First-principles data

PET-OMAD-S (machine-learned potential) run on CuHg2TlSe4 [Cm] finished: E_form = -0.2 eV atom⁻¹
TM run on LaAu2AgGa2 [P-3m1] finished: E_form = -0.5 eV atom⁻¹
r2SCAN run on TaAl2Cu [P4/mmm] finished: E_form = -0.3 eV atom⁻¹
r2SCAN run on GdCuO2 [R-3m] finished: E_form = -2.5 eV atom⁻¹
LDA run on ScCuIn [P63/mmc] finished: E_form = -0.4 eV atom⁻¹
MACE-MPA-0 (machine-learned potential) run on Mn3FeRu12 [Im-3m] finished: E_form = 0.1 eV atom⁻¹
r2SCAN+rVV10 run on K2OsO2Br4 [I4/mmm] finished: E_form = -1.2 eV atom⁻¹
r2SCAN run on NbMn4Al [F-43m] finished: E_form = -0.1 eV atom⁻¹
PBEsol run on Au3Sn [Pmmn] finished: E_form = -0.1 eV atom⁻¹
r2SCAN run on ZnCr2Te4 [Fd-3m] finished: E_form = -0.5 eV atom⁻¹
r2SCAN+rVV10 run on Na2MgGeTe4 [I-42m] finished: E_form = -0.7 eV atom⁻¹
PET-OMat-S (machine-learned potential) run on CdMgZnTe3 [Cc] finished: E_form = -0.6 eV atom⁻¹
r2SCAN+rVV10 run on Cs3Sc2PaSe6 [C2/m] finished: E_form = -1.8 eV atom⁻¹
r2SCAN+rVV10 run on La7CoCl12 [R-3] finished: E_form = -2.3 eV atom⁻¹
r2SCAN run on BaAgPO4 [Pnma] finished: E_form = -2.4 eV atom⁻¹
r2SCAN+rVV10 run on Cs3Li2PuBr9 [P-3m1] finished: E_form = -1.9 eV atom⁻¹
r2SCAN+U run on Mo2O5 [C2/m] finished: E_form = -1.9 eV atom⁻¹
r2SCAN run on K2SnSTe2 [P3m1] finished: E_form = -0.7 eV atom⁻¹
optB88-vdW run on Pb4HgSe3Te2 [R3m] (remark: doubtful: it includes the strain energy of another functional's geometry) finished: E_form = -0.4 eV atom⁻¹
PBE+D3 run on Ni3Sn-type LaAl3 [P63/mmc] finished: E_form = -0.4 eV atom⁻¹ [measured: formation enthalpy -176 kJ/mol (powder, direct calorimetry)]
r2SCAN run on SrLaAlGeO6 [I-4] finished: E_form = -3.0 eV atom⁻¹
PET-OMAD-S (machine-learned potential) run on Ca2AuPd [P4/mmm] finished: E_form = -0.7 eV atom⁻¹
r2SCAN+rVV10 run on TaNb2WTe8 [Imm2] finished: E_form = -0.4 eV atom⁻¹
r2SCAN run on LaPtGa [Pnma] finished: E_form = -1.1 eV atom⁻¹
r2SCAN run on Ti3Ni12Al [P4/mmm] finished: E_form = -0.5 eV atom⁻¹
r2SCAN run on Y7NiPd2H [Cmc21] finished: E_form = -0.5 eV atom⁻¹
r2SCAN run on Zr3FeAl3Sn2 [P-62m] finished: E_form = -0.4 eV atom⁻¹
TM run on Ta2Ru4NiRh [P4/mmm] (remark: doubtful: it includes the strain energy of another functional's geometry) finished: E_form = -0.3 eV atom⁻¹
r2SCAN run on NiAgIn2 [Imm2] finished: E_form = -0.1 eV atom⁻¹
BEEF-vdW run on Rb2SbSeCl5 [I4mm] finished: E_form = -1.3 eV atom⁻¹
r2SCAN+U+rVV10 run on KNiInCl6 [P312] finished: E_form = -1.5 eV atom⁻¹
r2SCAN+rVV10 run on BaV2F12 [C2] finished: E_form = -3.3 eV atom⁻¹